{"compound": "thallium cadmium iron chloride (Tl2CdFeCl6)", "space_group": "P4mm, no. 99", "method": "r²SCAN+U+rVV10", "energy above hull [meV/atom]": 46, "density [g/cm³]": 5.15, "formation energy with spin-orbit coupling [eV/atom]": -1.186}
{"compound": "lithium mercury sulfide (Li2HgS2)", "space_group": "C2/m, no. 12", "method": "DFT-r2SCAN", "energy above hull [meV/atom]": 41, "cohesive energy [eV/atom]": 2.87, "density [g/cm³]": 4.08, "formation energy with spin-orbit coupling [eV/atom]": -0.969}
{"compound": "K2LaAcS4", "space_group": "P2/m", "method": "r²SCAN+rVV10", "energy above hull [meV/atom]": 4, "cohesive energy [eV/atom]": 4.97, "density [g/cm³]": 4.00, "formation energy with spin-orbit coupling [eV/atom]": -2.194}
{"compound": "MgGe(BO3)2", "space_group": "R-3, no. 148", "method": "DFT-r2SCAN", "energy above hull [meV/atom]": 0.0, "cohesive energy [eV/atom]": 5.98, "density [g/cm³]": 4.10}
{"compound": "potassium plutonium oxide (K5PuO6)", "space_group": "C2/m, no. 12", "method": "r²SCAN+U", "energy above hull [meV/atom]": 0.0, "density [g/cm³]": 4.16}
{"compound": "C13H10N2O6", "space_group": "P-1", "method": "r²SCAN+rVV10", "energy above hull [meV/atom]": 415, "cohesive energy [eV/atom]": 5.05, "density [g/cm³]": 1.65}
{"compound": "CeYO2Se", "space_group": "Cm, no. 8", "method": "DFT-r2SCAN", "energy above hull [meV/atom]": 0.0, "cohesive energy [eV/atom]": 6.63, "density [g/cm³]": 5.71}
{"compound": "C6H8N2O4", "space_group": "P21/c, no. 14", "method": "r²SCAN+rVV10", "energy above hull [meV/atom]": 540, "cohesive energy [eV/atom]": 4.44, "density [g/cm³]": 1.54}
{"compound": "CsKPo2", "space_group": "P-6m2, no. 187", "method": "r²SCAN+rVV10", "energy above hull [meV/atom]": 63, "cohesive energy [eV/atom]": 2.51, "density [g/cm³]": 4.81, "formation energy with spin-orbit coupling [eV/atom]": -0.804}
{"compound": "strontium copper niobium oxide (Sr3CuNb2O9)", "space_group": "C2/m, no. 12", "method": "DFT-r2SCAN", "energy above hull [meV/atom]": 15, "cohesive energy [eV/atom]": 6.05, "density [g/cm³]": 5.62}
{"compound": "cesium sodium thallium antimonide (CsNaTlSb)", "space_group": "R3m, no. 160", "method": "r²SCAN+rVV10", "energy above hull [meV/atom]": 38, "cohesive energy [eV/atom]": 2.19, "density [g/cm³]": 5.09, "formation energy with spin-orbit coupling [eV/atom]": -0.428}
{"compound": "cesium potassium platinum phosphide (CsKPtP2)", "space_group": "Cmcm, no. 63", "method": "r²SCAN+rVV10", "energy above hull [meV/atom]": 0.0, "cohesive energy [eV/atom]": 3.67, "density [g/cm³]": 5.15, "formation energy with spin-orbit coupling [eV/atom]": -0.669}
{"compound": "AgBiNiF6", "space_group": "P-31c", "method": "r²SCAN+U", "energy above hull [meV/atom]": 99, "density [g/cm³]": 5.97, "formation energy with spin-orbit coupling [eV/atom]": -2.043}
{"compound": "C8H11NO3S2", "space_group": "P-1, no. 2", "method": "r²SCAN+rVV10", "energy above hull [meV/atom]": 277, "cohesive energy [eV/atom]": 4.48, "density [g/cm³]": 1.55}
{"compound": "Rb2TiSi6O15", "space_group": "Cc, no. 9", "method": "DFT-r2SCAN", "energy above hull [meV/atom]": 0.0, "cohesive energy [eV/atom]": 6.19, "density [g/cm³]": 3.04}
{"compound": "silver indium telluride (AgIn5Te8)", "space_group": "C2, no. 5", "experiment": "AgIn5Te8 (P-42m): formation enthalpy -507.1 kJ/mol, or -0.3754 eV/atom (powder, 298 K, solid-state EMF at 420-489 K)", "method": "r²SCAN+rVV10", "energy above hull [meV/atom]": 0.0, "cohesive energy [eV/atom]": 3.00, "density [g/cm³]": 5.78, "formation energy with spin-orbit coupling [eV/atom]": -0.397}